DFT results

Ba3Ag4Sn4 (Immm) by r²SCAN -> distance to the convex hull 22 meV/atom, E_coh 3.28 eV atom⁻¹, electronic density of states at the Fermi level N(E_F) 0.47 per eV per atom, unrenormalized Sommerfeld coefficient γ_0 12.3 mJ/(mol K²), calculated density 6.62 g/cc, formation energy with SOC -0.500 eV atom⁻¹
Co7Sn (Fm-3m), +1.6% uniaxial strain along [110] by PBEsol+DMFT -> Sommerfeld coefficient 82.48 mJ/(mol K²)
CeThIr2P2 (P-3m1) by r²SCAN -> distance to the convex hull 0.0 meV/atom, E_coh 6.52 eV atom⁻¹, electronic density of states at the Fermi level N(E_F) 0.62 per eV per atom, unrenormalized Sommerfeld coefficient γ_0 8.76 mJ/(mol K²), calculated density 11.51 g/cc, formation energy with SOC -1.370 eV atom⁻¹
Cu10Sn3 by r²SCAN -> (V_compound − V_elements)/V_elements -8.57 %, enthalpy of formation from the elements 2.46 kJ/mol, energy above the convex hull of competing phases 32 kJ/mol, Young's modulus (Y) 135 GPa, bulk modulus 128 GPa, elastic shear modulus 51 GPa
MgZnS2 (Pmn21) by r2SCAN+rVV10, harmonic -> max. phonon freq. (r2SCAN) 416 cm^-1, vibrational entropy S_vib at 298 K (r2SCAN) 108.8 J/(mol K), frequency of the most unstable phonon mode from r2SCAN (negative, or 0 if all modes are stable) 0 cm^-1, one-dimensional root-mean-square displacement of zinc at 0 K from dispersion-corrected r2SCAN 0.04817 Å, mean vibration frequency of zinc atoms with the r²SCAN meta-GGA 147 cm^-1, zinc mean force constant ⟨F⟩ calculated with r2SCAN 109 N/m
SnGeSe2 (P21/m) by r2SCAN+rVV10 -> distance to the convex hull 68 meV/atom, E_coh 3.52 eV atom⁻¹, electronic density of states at the Fermi level N(E_F) 0.002 per eV per atom, unrenormalized Sommerfeld coefficient γ_0 0.020 mJ/(mol K²), calculated density 5.86 g/cc, formation energy with SOC -0.286 eV atom⁻¹
La3FeSn (Pm-3m) by r²SCAN -> distance to the convex hull 102 meV/atom, E_coh 4.29 eV atom⁻¹, electronic density of states at the Fermi level N(E_F) 0.45 per eV per atom, unrenormalized Sommerfeld coefficient γ_0 5.35 mJ/(mol K²), calculated density 6.87 g/cc, formation energy with SOC -0.342 eV atom⁻¹
SnHfSi2O8 (Cmmm) by r²SCAN -> min. optical phonon freq. at Γ (imag. as negative) 96.89 cm^-1, mean coefficient of linear thermal expansion at T = 300 K 4.190 ×10⁻⁶ K⁻¹, thermodynamic Grüneisen parameter γ_th at 300 K 1.172, molar heat capacity at constant pressure and 300 K 204.2 J/(mol K), absolute entropy at 298.15 K 168.0 J/(mol K)
LaIrPdSb2 (P4/nmm) by r²SCAN -> distance to the convex hull 0.0 meV/atom, E_coh 4.97 eV atom⁻¹, electronic density of states at the Fermi level N(E_F) 0.37 per eV per atom, unrenormalized Sommerfeld coefficient γ_0 4.35 mJ/(mol K²), calculated density 10.09 g/cc, formation energy with SOC -0.906 eV atom⁻¹
AgZnAl2 (R3m) by r²SCAN -> distance to the convex hull 16 meV/atom, E_coh 2.89 eV atom⁻¹, electronic density of states at the Fermi level N(E_F) 0.18 per eV per atom, unrenormalized Sommerfeld coefficient γ_0 1.68 mJ/(mol K²), calculated density 5.96 g/cc
Cr3S4 (I41/amd) by r2SCAN, harmonic, at constant volume -> harmonic heat capacity C_V at 298 K (r2SCAN) 154.0 J/(mol K)
hexagonal close-packed Sr by PET-OMAD-S (machine-learned potential) -> min. optical phonon freq. at Γ (imag. as negative) 42.08 cm^-1, mean coefficient of linear thermal expansion at T = 300 K 23.18 ×10⁻⁶ K⁻¹, basal-plane linear expansion coefficient α_⊥ at 300 K 24.29 ×10⁻⁶ K⁻¹, c-axis coefficient of thermal expansion (CTE) at 300 K 20.95 ×10⁻⁶ K⁻¹, thermodynamic Grüneisen parameter γ_th at 300 K 1.036, molar heat capacity at constant pressure and 300 K 25.24 J/(mol K) [lab value: Sr (Fm-3m): linear thermal expansion coefficient = 23 10⁻⁶/K, linear thermal expansion coefficient = 22.5 10⁻⁶/K (298 K), Grüneisen parameter = 1, heat capacity = 26.8 J/(mol K) (298.15 K, evaluated compilation); Sr (fcc, Fm-3m): linear thermal expansion coefficient = 22.5 10⁻⁶/K (293 K)]
Ni3Sn4 with 3/9 of the Ni sublattice occupied by Ag and 6/12 of the Sn sublattice by Pb by r²SCAN (remark: it fails the test of stability) -> (V_compound − V_elements)/V_elements -6.39 %, enthalpy of formation from the elements -0.0293 eV/atom, energy above the convex hull of competing phases 0.12 eV/atom
HoCrO4 (I4122) by r2SCAN+U -> constant-volume heat capacity at 50 K 18.6 J/(mol K), constant-volume heat capacity at 100 K 52.2 J/(mol K), constant-volume heat capacity at 200 K 92.4 J/(mol K), constant-volume heat capacity at 298 K 112.2 J/(mol K), constant-volume heat capacity at 600 K 136.8 J/(mol K), constant-volume heat capacity at 1000 K 144.6 J/(mol K)
La2MnAl3 (P63/mmc) by r²SCAN -> distance to the convex hull 0.0 meV/atom, E_coh 4.09 eV atom⁻¹, electronic density of states at the Fermi level N(E_F) 0.48 per eV per atom, unrenormalized Sommerfeld coefficient γ_0 6.84 mJ/(mol K²), calculated density 5.12 g/cc
NbW3 (P4/mmm) by r²SCAN -> min. optical phonon freq. at Γ (imag. as negative) 150.9 cm^-1, mean coefficient of linear thermal expansion at T = 300 K 4.501 ×10⁻⁶ K⁻¹, basal-plane linear expansion coefficient α_⊥ at 300 K 4.498 ×10⁻⁶ K⁻¹, c-axis coefficient of thermal expansion (CTE) at 300 K 4.507 ×10⁻⁶ K⁻¹, thermodynamic Grüneisen parameter γ_th at 300 K 1.584, molar heat capacity at constant pressure and 300 K 95.56 J/(mol K)
SrNi4O8 (R-3m) by harmonic phonons in HSE06 (with PBEsol+U's Born charges) -> S_vib (298 K, HSE06) 192 J/(mol K), C_V (298 K, harmonic, HSE06) 224 J/(mol K), upper-to-lower edge frequency ratio of the lowest phonon band gap (HSE06, 1 if no gap) 1, highest Γ-point phonon frequency without LO-TO splitting (HSE06) 678 cm^-1, largest imaginary phonon frequency (HSE06, given as negative, 0 if none) 0 cm^-1, lowest zone-center optical phonon frequency (HSE06, imaginary shown as negative) 94 cm^-1
V6MoRh5 (P2/m) by r²SCAN -> distance to the convex hull 77 meV/atom, E_coh 5.39 eV atom⁻¹, electronic density of states at the Fermi level N(E_F) 0.74 per eV per atom, unrenormalized Sommerfeld coefficient γ_0 20.8 mJ/(mol K²), calculated density 9.26 g/cc
Ti6O (Cmmm) by PBEsol+DMFT -> Sommerfeld coefficient 17.185 mJ/(mol K²)
Y4As3Se (I4/mmm) by r²SCAN -> distance to the convex hull 1 meV/atom, E_coh 5.38 eV atom⁻¹, electronic density of states at the Fermi level N(E_F) 0.21 per eV per atom, unrenormalized Sommerfeld coefficient γ_0 4.00 mJ/(mol K²), calculated density 5.60 g/cc
Ti10Al3Sb3 (Fmm2), double counting: fixed, bands: pbesol, kelvin: 600 by PBEsol+DMFT at 600 K with a fixed double counting -> magnetic-ion contribution to the states at the poorer edge of the DMFT gap (0 if there is no gap or a wide band sets it) 0.00 %, electronic heat capacity coefficient by DMFT 34 mJ/(mol K²)
brownmillerite Sr2Fe2O5 (Ima2) by r2SCAN+U -> vibrational entropy at 50 K 14.4 J/(mol K), vibrational entropy at 100 K 53.1 J/(mol K), vibrational entropy at 200 K 135.9 J/(mol K), vibrational entropy at 298 K 203.4 J/(mol K), vibrational entropy at 600 K 343.8 J/(mol K), vibrational entropy at 1000 K 454.5 J/(mol K)
TaTiSi2C4 (P3m1) by PBEsol+DMFT -> Sommerfeld coefficient 5.832 mJ/(mol K²)
Zr3Fe8Ga (P3m1) by r²SCAN -> distance to the convex hull 75 meV/atom, E_coh 4.92 eV atom⁻¹, electronic density of states at the Fermi level N(E_F) 0.58 per eV per atom, unrenormalized Sommerfeld coefficient γ_0 16.4 mJ/(mol K²), calculated density 7.60 g/cc